First-principles data

r2SCAN+D4 predicts that rock-salt SrO (Fm-3m) (-1.6% uniaxial strain along [111]) has a lowest optical phonon at the zone centre (negative if imaginary) of 219.5 cm⁻¹, a mean electronic relative permittivity of 3.525, a long-wavelength refractive index (mean over directions) of 1.877 and a birefringence (extraordinary less ordinary index) of -0.007. When unstrained SrO (Fm-3m) is measured, the electronic permittivity is 3.46 and the refractive index is 1.87 (average index).